Computed values

compound & symmetry & lab value & method & remark & result \\
\hline
NbTiC & Cmmm, No. 65 & - & r²SCAN & - & calculated density 6.19 g cm⁻³; cohesive energy per atom 6.89 eV per atom; density of states at the Fermi level 0.45 per eV per atom \\
NaO₃Br & R3m, No. 160 & NaO3Br (P213): formation enthalpy -334.1 kJ/mol (298.15 K, National Bureau of Standards evaluation of thermochemical measurements) & LAK & doubtful: it includes the strain energy of another functional's geometry & formation energy from the elements -0.68 eV per atom \\
ScBaBr₅ & C2/c, No. 15 & - & r2SCAN+rVV10 & - & net spin moment 0.00 μB per atom \\
VCsTeO₆ & Imma, No. 74 & - & r2SCAN+U & - & calculated density 5.36 g cm⁻³ \\